Calculations on chalcopyrite magnesium germanium diarsenide with r2SCAN+rVV10 yield a lattice thermal conductivity κ_a at 300 K from r2SCAN BTE calculations of 14.24 W m⁻¹ K⁻¹, a lattice contribution to the thermal conductivity along b at 300 K (Boltzmann transport, r2SCAN meta-GGA) of 14.24 W m⁻¹ K⁻¹, a κ_L,c(300 K) from DFT (r2SCAN) + phonon BTE of 15.92 W m⁻¹ K⁻¹, a phonon mean free path at 50% cumulative lattice thermal conductivity at 300 K (BTE, r2SCAN) of 168.5 nm, an average lattice thermal conductivity κ_L at 300 K without isotope scattering (Boltzmann transport equation, r2SCAN) of 15.12 W m⁻¹ K⁻¹ and a τ_4ph⁻¹/τ_tot⁻¹ for heat-carrying modes (r2SCAN-BTE, T = 300 K) of 9.8 %.

With r2SCAN, we obtain for NaGd₃Ti₂Sb₂O₁₄ [C2/m] a m_h* along b of 0.69 m_0, a m* of holes at 22° from the normal to (001) of 3.0 m_0 and an effective mass of holes at an angle of 2° to [10−1] of 34 m_0.

Calculations on ZrCr₂SiC₄ [P3m1] with MACE-MPA-0 (machine-learned potential) (remark: without LO-TO splitting) yield a highest optical phonon frequency at Γ of 611 cm-1.

With r2SCAN, we obtain for BaCaZn2Si2 [P-3m1] a shear modulus μ of 40.7 GPa, a Young's modulus of 97.4 GPa, a Poisson's ratio σ of 0.20, a D_calc of 4.25 g/cm3, a bulk modulus under hydrostatic loading of 51.9 GPa and an A^U of 0.70.

Calculations on CsHgI₂F [P2₁/m] with r2SCAN+rVV10 yield a 5p-projected electron count per Cs site in the occupied bands of 6.0, a DOS-weighted average of E − E_VBM over occupied Cs 5p states of -6.59 eV, a 5d-projected electron count per Hg site in the occupied bands of 9.9, a DOS-weighted average of E − E_VBM over occupied Hg 5d states of -5.61 eV, a 5p-projected electron count per I site in the occupied bands of 5.5 and a DOS-weighted average of E − E_VBM over occupied I 5p states of -0.99 eV.

With r2SCAN+rVV10, we obtain for an AlOCl/GaS van der Waals heterostructure an E_b of 11.2 meV/Å², a van der Waals gap of 3.35 Å and an interface dipole energy of -0.0770 eV.

Experimentally, Fe2O3 (α, corundum, R-3c) at ambient pressure has an ordered moment of 5 μB (for Fe, approximate, neutron diffraction). Calculations on hematite (diiron trioxide) (P = 5 GPa) with HSE12s (remark: doubtful: the result may owe much to the strain of another method's geometry) yield a highest spin moment of any atom of 1.029 μ_B.

With PBEsol, we obtain for Cu₂InGaTe₂Se₂ [Fmm2] (remark: without LO-TO splitting) a highest optical phonon frequency at Γ of 229 cm-1.

Calculations on NbPtGa [F-43m] with r2SCAN (remark: signs depend on the cell's orientation) yield an ionic part of the EO coefficient r41 of -0.60 pm/V.

Calculations on Ba2SrNAs [P4/mmm] with optPBE-vdW yield a lowest q = 0 optical phonon frequency ν_opt (minus sign if imaginary) of -58.27 cm-1.

With r2SCAN, we obtain for HfOS [P213] a Fröhlich polaron constant α of conduction electrons of 1.42, a binding energy of the electron polaron of 82 meV, a conduction-band polaron mass of 1.3 m_0, a dimensionless Fröhlich hole–phonon coupling constant of 1.37, a hole polaron stabilization energy of 79 meV and a polaron effective mass m_p* (holes) of 1.6 m_0.

When TaVO5 (Pnma) is measured, the volume is 16.19 Å³/atom (diffraction). With PET-OMAD-S (machine-learned potential), we obtain for TaVO5 [P-1] a mean atomic volume of 11.0 Å^3/atom.

With r2SCAN, we obtain for MgAs2 [I4122] (temperature: 300) a highest principal lattice thermal conductivity (LTC) at 300 K from an r2SCAN phonon BTE calculation of 9.40 W m⁻¹ K⁻¹, an average lattice thermal conductivity κ_L at 300 K without isotope scattering (Boltzmann transport equation, r2SCAN) of 7.41 W m⁻¹ K⁻¹, a τ_4ph⁻¹/τ_tot⁻¹ for heat-carrying modes (r2SCAN-BTE, T = 300 K) of 8.0 %, a phonon mean free path at 50% cumulative lattice thermal conductivity at 300 K (BTE, r2SCAN) of 69.8 nm, a lattice thermal conductivity κ_a at 300 K from r2SCAN BTE calculations of 6.31 W m⁻¹ K⁻¹ and a lattice contribution to the thermal conductivity along b at 300 K (Boltzmann transport, r2SCAN meta-GGA) of 6.31 W m⁻¹ K⁻¹.

Calculations on Bi4Si3O12 [I-43d] with r2SCAN+rVV10 yield a net spin moment of 0.00 μB/atom.

Calculations on CuCd₂F₆ [P4₂/mnm] with r2SCAN+U yield a net spin moment of 0.00 μB/atom.

Calculations on NaHoPd₆O₈ [Pm-3] with r2SCAN yield a shortest Pd–O bond length of 2.03 Å, a shortest Ho–O bond length of 2.39 Å and a shortest Na–O bond length of 2.59 Å.